Simulation summary

Al₃Ga₂Ca₃ (P6₃/mmc) by DFT (r2SCAN) → Fermi-level density of states 0.34 per eV per atom
AlMnBaF₇(10-1) (C2/c) by r2SCAN+U → E_surf 0.6 J/m2
XA-type CoFe₂Si by DFT (r2SCAN) → site magnetic moment (max.) 2.81 μ_B, volume magnetization μ0M 1.42 T, magnitude of the spin polarisation of the Fermi-level density of states 15 %, energetic preference for ferromagnetism over the lowest-lying alternative ordering 127 meV per magnetic atom [experiment: saturation moment per atom = 1.22 μB (polycrystal, 5 K, SQUID magnetometry at 5 T)]
Ru₂CaAsP (I4mm) by DFT (r2SCAN) → Vzz(Ca) -1.93 ×10²¹ V/m², (Vxx − Vyy)/Vzz at the Ca site 0.00, absolute value of the nuclear quadrupole coupling constant of calcium 1.90 MHz, highest Ca NQR frequency 0.408 MHz, Vzz(Ru) 2.49 ×10²¹ V/m², (Vxx − Vyy)/Vzz at the Ru site 0.89
Al₄FeHf₃ (P4/mmm) by hybrid DFT (HSE06) → formation energy -0.2 eV atom⁻¹
Mn3WO6 (R-3), -1.5% uniaxial strain along [11-20], other dimensions held by DFT (r2SCAN) (remark: not the ground state) → magnetic moment per atom 1.5 μB per atom
ZrNiRhCu (Pmmm) by DFT (r2SCAN) → K0 186 GPa
BAs, Ti migration by the interstitial mechanism, zinc-blende, charge 0, unpaired electrons: 2 by RPA+ on HSE06's orbitals (remark: HSE06's own value at that k-point differs by 0.38 eV from that with the cell's usual sampling, so the defect's levels disperse or its state differs; this method missed its lab check) → activation energy for 3D migration 3.01 eV
MgInGaTe4 (I-4) by r2SCAN + spin-orbit coupling → Seebeck coefficient α at 900 K without doping -63 μV K⁻¹
ZnAg₂La (Cmcm) by DFT (r2SCAN) → ħω_p 4.37 eV, Fermi velocity vF (rms) 4.97 ×10⁵ m/s, ρ0λ product 13.7 ×10⁻¹⁶ Ω m², plasma frequency along the direction where it is lowest 4.31 eV, max. plasma freq. 4.40 eV, product of bulk resistivity and mean free path (ρ0λ) along the optimal axis 13.2 ×10⁻¹⁶ Ω m²
NbNaOBr₄ (C2) by r2SCAN+rVV10 → E_exf 13.6 meV/Å^2, E_exf 55 meV/atom, ionisation energy of the monolayer 7.39 eV, electron affinity (EA) of a single layer 5.43 eV
NdInO3 (P63cm), gap: G0W0 by the Bethe-Salpeter equation (on r2SCAN's bands) → lowest singlet exciton binding energy from the Bethe–Salpeter equation 0.299 eV, splitting between the lowest singlet and the lowest bright exciton 64 meV, energy of the first non-dark singlet exciton relative to the lowest singlet 64 meV, total oscillator strength of the first bright excitonic transition 0.97 per nm³, oscillator strength f of the lowest-energy bright exciton, maximized over light polarization 1.5 per nm³, E(S1) − E(T1) 89.0 meV
Sn2As2Te5 (P-3m1), +2% biaxial strain in the (0001) plane by r2SCAN+rVV10 → lowest ω_opt(Γ) (< 0 if imaginary) -60.06 cm⁻¹
Al₅Ir₃Co₃Ge (Cmm2) by OFR2 → magnetic moment per atom 0.2 μB per atom
silver orthothiophosphate (Ag₃PS₄) (Pmn2₁), (100) plane strained biaxially by -0.5% by DFT-PBEsol → lowest ω_opt(Γ) (< 0 if imaginary) 29.17 cm⁻¹
Cu₃Rb₃P₂ (R-3m) by r2SCAN+rVV10 shifted to the HSE06 gap → refractive index in the long-wavelength limit 2.53, clamped-ion dielectric permittivity ε(∞) 6.41, refractive index n (λ = 589 nm) 3.00, double refraction at long wavelengths 0.179, 589 nm birefringence 0.444, direct optical absorption onset E_onset at 1 μm⁻¹ 2.38 eV
Ga₂CuRhLa (P4/nmm) by DFT (r2SCAN) → CIE 1976 lightness 80, a* coordinate in CIELAB color space 2, CIE b* 3, chroma (C*ab) 4
CdMgO₂ (Cm), for T = 600 K by DFT (r2SCAN) → phononic part of the thermal conductivity for heat flow along the crystallographic a axis 4.8 W m-1 K-1, κ_lat (b axis) 9.4 W m-1 K-1, LTC along the c-axis 5.5 W m-1 K-1
PtPdV (Imm2) by DFT (r2SCAN) → absolute value of the nuclear quadrupole coupling constant of palladium 67.9 MHz, highest Pd NQR frequency 20.3 MHz
Nb₃P₆TeO₂₄ (R3) by DFT (r2SCAN) → Vzz(Te) -8.74 ×10²¹ V/m², (Vxx − Vyy)/Vzz at the Te site 0.00
CuAsO₄ (C2/m), Mo_As by hybrid DFT (HSE06) (remark: further charges may be stable) → (+/0) CTL below the CBM 0.96 eV
Bi₂Au₂CaSr (P-3m1) by r2SCAN+rVV10 → reflectance at a wavelength of 450 nm 56 %, reflectance at a wavelength of 550 nm 59 %, reflectance at a wavelength of 633 nm 54 %, reflectance at a wavelength of 650 nm 53 %
V₂GaO₅ (C2/c) by r2SCAN+U → C46 -1.8 GPa
GaSrH₅ (F-43m) by WC → computed band gap Eg 2.7 eV